| formula | space group | system | method | remark | surface IP [eV] | lab value |
|---|---|---|---|---|---|---|
| ZnIn$_{2}$SnAs$_{4}$ | I-42m, #121 | (1 1 0) surface plane, outermost layer ZnSnAs$_{2}$, subsurface As, from the bulk band edges | HSE06 | - | 5.26 | - |
| Li$_{2}$CuO$_{2}$ | Immm, #71 | (1 0 1) surface plane, outermost layer Cu, subsurface Li, from the bulk band edges | HSE06 | - | 6.04 | - |
| monoclinic BaSi$_{2}$O$_{5}$ | - | (1 0 0) surface plane, outermost layer half a plane of O, subsurface half a plane of SiO, half a plane of SiO, half a plane of O and O, from the bulk band edges | r2SCAN | - | 7.72 | - |
| TlSe-type InGaTe$_{2}$ | - | (1 0 0) surface plane, 8.3 Å film | TM | - | 5.18 | - |
| BaLaAlTe4 | P21/m | (010) surface, ending in Te over BaLaAlTe2, from the bulk band edges | r2SCAN+rVV10 | - | 5.15 | - |
| SrTiO$_{3}$ | P2$_{1}$/m, #11 | (0 1 0) surface plane, 3.8 Å film | WC | - | 4.90 | SrTiO3 (cubic perovskite, Pm-3m): surface ionisation energy = 7.5 eV ((001) face, photoelectron spectroscopy) |
| Ba$_{2}$MgB$_{2}$S$_{6}$ | C2/m, #12 | (1 0 0) surface plane, outermost layer S, subsurface Ba, from the bulk band edges | HSE06 | - | 5.08 | - |
| RbSnS4 | P21/c | (10-2) surface | r2SCAN+rVV10 | - | 3.88 | - |
| KYO$_{2}$ | R-3m, #166 | (0001) surface plane, outermost layer half a plane of K, subsurface O, from the bulk band edges | r2SCAN | The ionisation energy lies outside the usual range, so it may be wrong | 1.58 | - |
| Ba$_{2}$CoUO$_{6}$ | Fm-3m, #225 | (1 1 0) surface plane, outermost layer half a plane of O, subsurface Ba$_{2}$CoUO$_{2}$, from the bulk band edges | HSE06 | - | 6.14 | - |
| ReO3-type AlF$_{3}$ | - | (1 1 0) surface plane, outermost layer half a plane of F, subsurface AlF, from the bulk band edges | r2SCAN | - | 12.98 | - |
| La$_{2}$Ti$_{2}$O$_{7}$ pyrochlore | - | (1 1 0) surface plane | r2SCAN | - | 5.57 | - |
| Bi$_{2}$InS$_{4}$I | C2/m, #12 | (0 1 0) surface plane, 9.8 Å film | LDA | - | 5.73 | - |
| NaBC4O8 | Cmcm | (001) surface, ending in O over O and C, from the bulk band edges | r2SCAN | - | 8.10 | - |
| MnSc2SnO6 | R3 | (01-12) surface, ending in O over O and 2 Sc, from the bulk band edges | r2SCAN+U | - | 4.70 | - |
| HgZn$_{2}$Te$_{3}$ | P3m1, #156 | (11-20) surface plane, 6.6 Å film | PBEsol | - | 5.13 | - |